Computed values

r2SCAN+rVV10 gives Ba2CaPd3Bi4 (P-4m2) a formation energy of -0.77 eV/atom.
HSE06 hybrid DFT predicts that SnGe8Si3 (P3m1) (remark: doubtful: it includes the strain energy of another functional's geometry) has a formation energy of 0.06 eV/atom.
r2SCAN meta-GGA gives KCuPaS4 (P2_1/m) a formation energy of -1.35 eV/atom.
r2SCAN meta-GGA gives NdMgGa (P-62m) a formation energy of -0.56 eV/atom.
r2SCAN meta-GGA predicts that KCa4(BO3)3 (Ama2) has a formation energy of -3.03 eV/atom.
r2SCAN meta-GGA gives Rb2Cd2PoO6 (C2/m) a formation energy of -1.28 eV/atom.
GGA-PBEsol gives CrB-type nickel monoboride a formation energy of -0.30 eV/atom. When it is measured, the formation enthalpy is -46 kJ/mol (quoted from thermochemical reference data).
r2SCAN+rVV10 predicts that a substitutionally disordered alloy of BiSb3GeTe7 (P-3m1) has a formation energy of -0.14 eV/atom.
r2SCAN meta-GGA predicts that Na2TlCaF8 (Pmmm) has a formation energy of -2.70 eV/atom.
r2SCAN meta-GGA gives GaAlAsSb (P3m1) a formation energy of -0.37 eV/atom.
r2SCAN meta-GGA gives Y3Ag2Al9 (Immm) a formation energy of -0.41 eV/atom.
r2SCAN meta-GGA predicts that Li4Tl3Pb (I4/mmm) has a formation energy of -0.27 eV/atom.
r2SCAN meta-GGA predicts that NaLi2LaAs2 (P-3m1) has a formation energy of -1.13 eV/atom.
r2SCAN+rVV10 gives RbAgCdCl4 (P2_1/m) a formation energy of -1.42 eV/atom.
r2SCAN+U predicts that MgMn2(PO4)2 (P1) has a formation energy of -2.57 eV/atom.
DFT-LDA predicts that tin(II) bromide (SnBr2) (P4_2/mnm) (remark: doubtful: it includes the strain energy of another functional's geometry) has a formation energy of -0.99 eV/atom. As measured, SnBr2 (Pnma) has a formation enthalpy of -256.9 kJ/mol (298 K).
GGA-PBEsol gives Mo3Ru4Co (Cmm2) a formation energy of 0.11 eV/atom.
r2SCAN meta-GGA predicts that YFe6Al6 (Immm) has a formation energy of -0.33 eV/atom.
PET-OMat-S (machine-learned potential) predicts that Ta6AgAu3 (Amm2) has a formation energy of -0.07 eV/atom.
HSE06 hybrid DFT predicts that NaAlSe2 (I-42d) has a formation energy of -1.19 eV/atom.
r2SCAN meta-GGA gives Li2Ga2TiGeO8 (P222_1) a formation energy of -2.35 eV/atom.
r2SCAN meta-GGA gives Sc3Zr3TaN8 (R-3m) a formation energy of -1.90 eV/atom.
HSE06 hybrid DFT predicts that RaGe2O5 (Cmce) has a formation energy of -2.03 eV/atom.
r2SCAN+rVV10 predicts that Ca2PbUS6 (R3) has a formation energy of -1.58 eV/atom.
GGA-PBEsol predicts that BaTiP2O8 (P-3m1) has a formation energy of -2.83 eV/atom.
MACE-MPA-0 (machine-learned potential) predicts that CuAuAgIn (I-4m2) has a formation energy of -0.05 eV/atom.
r2SCAN meta-GGA predicts that double perovskite BYNO has a formation energy of -3.40 eV/atom.
r2SCAN meta-GGA gives Na2H4Te2O7 (P-1) a formation energy of -1.30 eV/atom.
GGA-PBEsol gives KRb3Li2Bi2 (Pm) a formation energy of -0.42 eV/atom.
r2SCAN meta-GGA gives ZrMoW (Imma) a formation energy of -0.14 eV/atom.
r2SCAN+rVV10 predicts that Hf2Se5 (R-3m) has a formation energy of -1.08 eV/atom.
r2SCAN meta-GGA predicts that YPt (Pm-3m) has a formation energy of -1.27 eV/atom. Measurements on YPt (phase not stated) find a formation enthalpy of -208 kJ/mol, or -1.078 eV/atom (298 K, high temperature calorimetry).